crystal  symmetry  system  experimental value  method  remark  result
defect chalcopyrite ZnAl₂Te₄  -  neodymium dopant on a zinc site, optimal growth conditions for forming the defect  -  r2SCAN+rVV10 with HSE06 band edges  -  E_form at the VBM (q = +1) 0.54 eV; E_form at the VBM (q = 0) 2.30 eV; E_form at the VBM (q = -1) 4.57 eV; E_form at the VBM (q = -2) 7.51 eV
Bi₈AuAsCl₉  P2₁/c, No. 14  -  -  r2SCAN+rVV10  -  Bi 6s PDOS per atom integrated over occupied states 1.9; VBM-referenced center of mass of the occupied Bi 6s partial DOS -10.13 eV; Bi 6p PDOS per atom integrated over occupied states 2.5; Au 5d PDOS per atom integrated over occupied states 9.6; VBM-referenced center of mass of the occupied Au 5d partial DOS -4.17 eV; As 4s PDOS per atom integrated over occupied states 1.7
CaAu2Sn2  C2/m  -  -  r2SCAN meta-GGA  -  incompressibility 71 GPa
PdAgSn₂  P3̄m1, No. 164  -  -  r2SCAN meta-GGA  -  Bader partial charge averaged over Pd sites -0.72 e; Bader partial charge averaged over Ag sites -0.24 e; Bader partial charge averaged over Sn sites 0.48 e
Cs₂Ge₂S₅  C2/c, No. 15  -  -  r2SCAN+SOC  -  valence-band spin splitting 0.00 meV; valence-band spin-splitting coefficient α 0.00 eV Å; conduction-electron spin splitting 0.00 meV; spin-splitting strength α in the conduction band 0.00 eV Å
cubic Li₃Bi  -  -  -  r2SCAN meta-GGA  -  Frohlich constant for electrons 0.682; polaron binding energy for electrons 20 meV; electron-polaron mass m_pol 0.38 m_0; mean LO phonon frequency ω_LO 29 meV
SrCa14Y  Amm2  -  -  r2SCAN meta-GGA  -  enthalpy of formation 0.03 eV per atom
Y₄AlS₃  Cmmm, No. 65  gallium dopant on an aluminum site, 1 out of 4  -  r2SCAN meta-GGA  -  lattice parameter a 8.148 angstrom; b-axis lattice constant 11.38 angstrom; unit-cell parameter c 3.906 angstrom; doped-site bond distance d_avg, averaged over the 6 nearest neighbours 2.826 angstrom; change in average atomic volume -0.306 %
HfVPt6  P4/mmm  -  -  r2SCAN meta-GGA  -  D(E_F) 0.47 per eV per atom
TeBiCl  P3m1, No. 156  -  -  MACE-MPA-0+D3(BJ) (machine-learned potential)  -  Hill shear modulus 11.16 GPa; E_VRH 28.74 GPa; elastic modulus C11 49.83 GPa; elastic modulus C12 16.80 GPa; elastic modulus C13 13.83 GPa; elastic modulus C33 25.87 GPa
La₂Ga₄O₉  Pbam, No. 55  -  -  r2SCAN meta-GGA  -  elastic modulus c11 191 GPa; elastic modulus c12 87.3 GPa; elastic modulus c13 74.4 GPa; elastic modulus c22 174 GPa; elastic modulus c23 77.3 GPa; elastic modulus c33 230 GPa
YMn₄Ga₈  I4/mmm, No. 139  -  -  r2SCAN meta-GGA  -  Bader partial charge averaged over Y sites 1.63 e; Bader partial charge averaged over Mn sites 0.20 e; Bader partial charge averaged over Ga sites -0.30 e
ordered IrGa₀.₇₅Al₀.₂₅  P4/mmm, No. 123  -  -  vdW-DF-C09  -  density of electronic states g(E) within roughly 0.2 eV on either side of the Fermi level 0.355 states/eV per atom
Ta₅GaSn₂  I4/mcm, No. 140  -  -  r2SCAN meta-GGA  -  Bader partial charge averaged over Ta sites 0.56 e; Bader partial charge averaged over Ga sites -0.92 e; Bader partial charge averaged over Sn sites -0.95 e
Pb₆HgSTe₆  R3m, No. 160  -  -  GFN1-xTB (tight binding)  without LO-TO splitting  highest-frequency Γ mode without LO–TO splitting 267 cm⁻¹
BaYCuFeO₅  P4mm, No. 99  for T = 600 K  -  r2SCAN+U  -  cubic force at classical thermal amplitudes (% of harmonic) 25; four-phonon percentage of the total scattering rate of heat-carrying phonons 13; tunnelling contribution as a percentage of thermal conductivity 20
CsRb₂Br₃  P3̄m1, No. 164  -  -  DFT (PBEsol)  -  effective mass of electrons 0.36 m_0
I4/m Hf5Te4(100) on R-3 ZnTiO3(10-14)  -  -  -  r2SCAN+rVV10  -  shortest nearest-neighbor distance across the interface 2.05 angstrom; potential step due to the interface dipole -0.76 eV
KIO₄  I4₁/a, No. 88  hydrogen interstitial  -  r2SCAN with HSE06 band edges  -  number of unpaired electrons in the +1 charge state 0.00; number of unpaired electrons in the 0 charge state 1; number of unpaired electrons in the -1 charge state 0.00
La₃MnBi₅  P6₃/mcm, No. 193  -  volume = 29.46 Å³/atom (193 K, diffraction)  r2SCAN+rVV10  -  average volume per atom 29.7 Å³/atom
NbP₂O₇  P2₁, No. 4  -  -  r2SCAN meta-GGA  -  rate of change of the band gap with pressure 17.5 meV/GPa; computed dE_g/d ln V -0.82 eV; computed logarithmic volume derivative of the minimum direct bandgap -0.82 eV; fractional change in magnetic moment per fractional change in volume 0.04; bulk modulus −V(∂P/∂V) 47.0 GPa
BaGa₂Sb₂O₇  R32, No. 155  -  -  r2SCAN meta-GGA  -  first moment of the normalized barium partial phonon density of states 87 cm⁻¹; first moment of the normalized gallium partial phonon density of states 254 cm⁻¹; first moment of the normalized antimony partial phonon density of states 163 cm⁻¹; first moment of the normalized oxygen partial phonon density of states 422 cm⁻¹
SrGeF6  Fm-3m  -2.4% biaxial strain in the (111) plane  -  DFT (PBEsol)  -  lowest zone-centre optic mode frequency (negative when imaginary) -41.77 cm⁻¹; average electronic part of the relative permittivity 1.884; direction-averaged n(0) 1.373; birefringence (n_e − n_o) 0.010
Ti₂V₂Zn  I4/mmm, No. 139  -  -  r2SCAN meta-GGA  -  unscreened Drude plasma frequency ħω_p 3.03 eV; lowest plasmon energy 17.27 eV; total solar absorptance of an opaque surface 43 %; visible light transmission (VLT) through a 10 nm film 20 %; average interband ε₂ between 800 and 2500 nm 35
Al₂GaN₃  P3̄m1, No. 164  -  -  DFT (PBEsol)  -  incompressibility 253 GPa
perrierite-type Sr₄Ti₅Si₄O₂₂  C2/m, No. 12  (201̄) surface plane, terminated by half a plane of O, with Sr and O beneath, from the bulk band edges  -  r2SCAN meta-GGA  -  valence band maximum below the vacuum level 5.51 eV
V₃Ta₂NbC₆  P4mm, No. 99  -  -  DFT (PBEsol)  -  lowest zone-centre optic mode frequency (negative when imaginary) 84.85 cm⁻¹
Mn(SO₄)₂·2H₂O  P1̄, No. 2  -  -  r2SCAN+U+rVV10  -  Mn 3d PDOS per atom integrated over occupied states 4.8; VBM-referenced center of mass of the occupied Mn 3d partial DOS -4.35 eV; H 1s PDOS per atom integrated over occupied states 0.4; VBM-referenced center of mass of the occupied H 1s partial DOS -7.33 eV; S 3p PDOS per atom integrated over occupied states 1.2; VBM-referenced center of mass of the occupied S 3p partial DOS -6.00 eV
MnRhSe₄  P2/m, No. 10  -  -  r2SCAN+rVV10  -  magnetic moment per atom 0.00 μ_B/atom
C₃₀H₁₄F₁₀  P1̄, No. 2  -  -  HSE06 hybrid DFT  -  computed electronic band gap 1.86 eV
InSb₃  Cmcm, No. 63  -  -  r2SCAN+rVV10  -  enthalpy of formation -0.03 eV per atom
CdZn4S5  R3m  +5.4% shear strain between [0001] and [11-20]  CdZn4S5 (alloy, F-43m): band gap = 3.25 eV (film, 190 nm, optical absorption)  r2SCAN+D3(BJ)  -  computed direct band gap 2.057 eV